Computed values

yttrium indium sulfide (YInS2) (space group R3m, #160); r²SCAN and r²SCAN+rVV10 (remark: signs depend on the cell's orientation); Pockels coefficient (r33): 14.3 pm/V; Pockels coefficient (r22): -9.36 pm/V; Pockels coefficient (r13): 3.54 pm/V; Pockels coefficient (r51): -1.82 pm/V
CsCN (space group Pmmn); r²SCAN+D3(BJ)-ATM; calculated smallest direct gap: 5.671 eV
Sr3LaBi4Cu2O12 (space group P1); r²SCAN+U+rVV10; calculated band gap with spin-orbit coupling: 0.00 eV
intermetallic Y2Fe2Co15 (space group R-3m, #166); r2SCAN; mean Bader basin volume (Y): 14.1 Å³; mean Bader basin volume (Fe): 11.4 Å³; mean Bader basin volume (Co): 12.7 Å³
PuSbTe (space group P4/nmm), (101) surface, ending in Te over Sb; r²SCAN+rVV10; moment within spheres of topmost atoms (Pu): 5.04 μB
BaPdBi (space group P-6m2); r²SCAN+rVV10; interband ε2 (0.5 eV): 4.4; interband ε2 (0.75 eV): 6.4; interband ε2 (1 eV): 26; interband ε2 (1.25 eV): 6.6; interband ε2 (1.5 eV): 2.0; interband ε2 (2 eV): 12
AgPd4Te8 (space group F-43m); r²SCAN+rVV10; permittivity at 633 nm (ε1): -0.24; permittivity at 633 nm (ε2): 15
cubic perovskite CsHgF3 (space group Pm-3m); r²SCAN shifted to the HSE06 gap; direct absorption at 589 nm: 0.00 per μm; efficiency of an ideal solar cell 0.5 μm thick by direct absorption: 0.0 %
lanthanum telluride (La5Te7) (space group C2/m, #12); r²SCAN+rVV10; states at the Fermi level: 0.17 per eV per atom
KSeBr3 (space group P21/m); r²SCAN+rVV10; energy above hull: 70 meV/atom; cohesive energy: 2.46 eV/atom; density: 3.75 g/cm³
P-62m TaN(10-11) on Fm-3m Ir2P(110); r²SCAN+rVV10; work of separation: 3.42 J/m²; shortest distance across: 1.98 Å; contact potential: -1.11 eV
Heusler Co2MnGa (space group Fm-3m); HSE06; calculated band gap: 0.0 eV [expt.: band gap 0 eV (a metal, no gap)]
silicon(IV) oxide (space group C222_1, #20); r2SCAN; largest Pockels coefficient: 0.21 pm/V; largest n3r: 0.67 pm/V; largest n3r over the permittivity along the field: 0.17 pm/V
potassium zinc oxide (K2Zn2O3) (space group C2/m, #12); r2SCAN; formation energy: -1.5 eV/atom
cesium gold telluride (Cs4Au2Te) (space group I-42d, #122); r2SCAN; formation energy: -0.7 eV/atom
intermetallic Zr2TiGa2 (space group P4/mbm, #127); r2SCAN; resistivity times mean free path along worst axis: 42.6 ×10⁻¹⁶ Ω m²